Computed values

r2SCAN+rVV10 shifted to the HSE06 gap predicts that potassium scandium zirconium sulfide (K2Sc2ZrS6) (C2/m, no. 12) has a static refractive index n(0) of 2.34, a clamped-ion dielectric permittivity ε(∞) of 5.47, an index of refraction n for 589 nm light of 2.52, a long-wavelength Δn of 0.224, a birefringence at 589 nm of 0.318 and a direct absorption onset at α = 1 μm⁻¹ of 3.20 eV.

HSE06 + SOC gives CaCuScTe2Se (Cmcm) an a-axis Seebeck coefficient αa (undoped, T = 900 K) of -31 μV/K, an intrinsic Seebeck coefficient along the b axis at 600 K of 95 μV/K, an intrinsic Seebeck coefficient along the b axis at 900 K of 121 μV/K, an intrinsic Seebeck coefficient along the c axis at 600 K of 172 μV/K and an intrinsic Seebeck coefficient along the c axis at 900 K of 113 μV/K.

r2SCAN+rVV10 gives strontium yttrium antimonide (SrYSb) (I4/mmm, no. 139) a mean atoms-in-molecules (AIM) charge on Sr of 1.33 e, a mean atoms-in-molecules (AIM) charge on Y of 0.80 e and a mean atoms-in-molecules (AIM) charge on Sb of -2.13 e.

Boltzmann equation in PET-OMat, on a structure that the potential relaxed and DFT didn't predicts that IrVB2O6 (R-3, no. 148) (temperature: 300, grain: 50) has a relative coherence contribution to the lattice thermal conductivity at room temperature (BTE, machine-learned potential) of 0.70 %, a four-phonon scattering fraction for heat-carrying phonons at room temperature (BTE, MLIP) of 2.4 %, a κ-weighted median phonon MFP (MLIP, BTE, 300 K) of 147.6 nm, a phonon thermal conductivity along a at room temperature from the BTE with MLIP force constants of 44.25 W/m-K, a κ_lat along the b axis at room temperature from the phonon Boltzmann equation with a machine-learned potential of 44.25 W/m-K and a c-axis lattice thermal conductivity at room temperature from the Boltzmann transport equation with a machine-learned potential of 28.75 W/m-K.

r2SCAN+rVV10 gives amorphous 86.4SiO2·13.6Ga2O3 (remark: a learned potential made the glass) an isochoric specific heat capacity from harmonic phonons at 500 K of 0.845 J g⁻¹ K⁻¹ and an isochoric specific heat capacity from harmonic phonons at 600 K of 0.897 J g⁻¹ K⁻¹.

rigid-ion Morse (force field) gives ordered Mg0.125Zn0.875O (P3m1, no. 156) (+3% isotropic strain within the (0001) plane) a total energy per atom referenced to zero strain of 9.015 meV per atom and an average in-plane stress (tensile positive) of 3.106 GPa.

MACE-MPA-0 (machine-learned potential) gives Zr3Ni3Ge2Si (P-62m, no. 189) (remark: without LO-TO splitting) a maximum zone-center phonon frequency (no LO-TO splitting) of 309 cm⁻¹.

r²SCAN predicts that Sc4Mg3Co2 (P2/m) has a net magnetization of 0.00 Bohr magnetons per atom.

r2SCAN+U gives cerium titanium oxide (Ce2TiO5) (Pnma, no. 62) a net magnetization of 0.25 Bohr magnetons per atom.

r2SCAN + SOC gives Cu2SiSe3 (Cc, no. 9) (remark: The undoped crystal's own electrons and holes change the coefficient by 10 μV/K or more up to 10¹⁸ per cm³ at 600 K and up to 10¹⁹ at 900 K, and the second set's often at heavier doping and lower temperature too. Those values, of which some even have their sign reversed, hang on the gap, and on giving electrons and holes the same relaxation time. r2SCAN usually makes a gap too narrow. HSE06 gives these bands a gap of 1.37 eV) an electrical conductivity per relaxation time σ/τ of the undoped material at 600 K of 0.0077 ×10¹⁸ per Ω m s and an electrical conductivity per relaxation time σ/τ of the undoped material at 900 K of 0.12 ×10¹⁸ per Ω m s.

rVV10 gives α-Zr an aggregate shear modulus of 35.5 GPa, a Young's modulus of a randomly oriented polycrystal of 94.8 GPa, an isotropic Poisson ratio ν of 0.335, a stiffness matrix element C11 of 148 GPa, a stiffness matrix element C12 of 66.3 GPa and a stiffness matrix element C13 of 66.6 GPa. As measured, it has a shear modulus of 36.3 GPa (sound velocities), a Young's modulus of 96.5 GPa (298 K), a Poisson's ratio of 0.33 (hcp, polycrystal, 97.6% purity, textured), a C11 of 143.4 GPa (hcp, single crystal, 298 K), a C12 of 72.8 GPa (single crystal, ultrasonic) and a C13 of 65.3 GPa (single crystal, 298 K).

r²SCAN predicts that BaAl2P2 (P21/c) has an elastic constant C46 of 4.3 GPa.

r²SCAN gives Nb2V3Ir intermetallic (P63/mmc, no. 194) an unscreened free-carrier plasma energy ħω_p of 2.99 eV, a smallest principal Drude plasma energy ħω_p of 2.44 eV, a lowest bulk plasmon energy of 9.93 eV, an opaque-surface solar absorptance α_sol of 38 %, a daylight transmittance of a 10 nm film of 12 % and a spectral width of the hyperbolic regime of 0.00 eV.

r²SCAN gives Y3Mg3Ir2Zn (P-62m) a Fermi-level density of states g(EF) in the presence of SOC of 0.55 per eV per atom and an E_coh with spin-orbit coupling of 4.06 eV per atom.

r²SCAN gives TmB2C2 (P4/mbm, no. 127) a Vzz at the B nucleus of 1.38 ×10²¹ V/m², a quadrupole asymmetry parameter for boron of 0.24, a magnitude of CQ(B) of 1.35 MHz, a position of the highest-frequency peak in the boron NQR spectrum of 0.683 MHz, a Vzz at the C nucleus of 1.76 ×10²¹ V/m² and a quadrupole asymmetry parameter for carbon of 0.20.

r²SCAN predicts that a crystalline Cr3Zr gate electrode on amorphous HfO2, interfacial oxygen 7 nm⁻² (remark: a learned potential made the glass) has a work function Φ of the detached electrode of 3.755 eV and an unrelaxed work of adhesion of 3.084 J m-2.

GGA-PBEsol predicts that LaY4Cu5 intermetallic (P4/mmm, no. 123) has a mean density of states in a window of roughly ±0.4 eV centred on EF of 0.777 states/eV per atom.

r²SCAN predicts that Y3PdAg2 (P4/mmm) has a cell volume per atom of 23.0 Å3/atom.

r²SCAN gives WSb2O6 (P-1, no. 2) a W 5d orbital occupancy per atom of 3.1, a centroid of the occupied W 5d PDOS (E_VBM = 0) of -5.02 eV, a Sb 5s orbital occupancy per atom of 1.6, a centroid of the occupied Sb 5s PDOS (E_VBM = 0) of -5.81 eV, a Sb 5p orbital occupancy per atom of 1.5 and a centroid of the occupied Sb 5p PDOS (E_VBM = 0) of -3.53 eV.

r²SCAN gives Pb2MnSbO8 (C2/m) a density of states at the Fermi level of 0.071 per eV per atom.

r²SCAN predicts that scandium titanium nickel silicide (ScTiNiSi2) (C2/m, no. 12) has a color coordinate L* of 76, a CIE a* of -1, a CIELAB b* (+ yellow, − blue) of 5 and a chroma in the CIE L*a*b* colour space of 5.

r²SCAN predicts that Sc6Si2SbSe3 (C2/m, no. 12) has an incompressibility of 78 GPa.

r2SCAN+U gives magnesium iron oxide (Mg2FeO4) (Fd-3m, no. 227) a reflectance at 450 nm of 6 %, a reflectance at 550 nm of 1 %, a reflectance at 633 nm of 20 % and a reflectance at 650 nm of 45 %.

r2SCAN+U gives magnesium iron oxide (Mg4FeO5) (C2/m, no. 12) a maximum on-site magnetic moment of 3.41 μ_B, a saturation magnetization of 0.00 T and an energy by which FM order is favored over the best competing order of -3 meV per magnetic atom.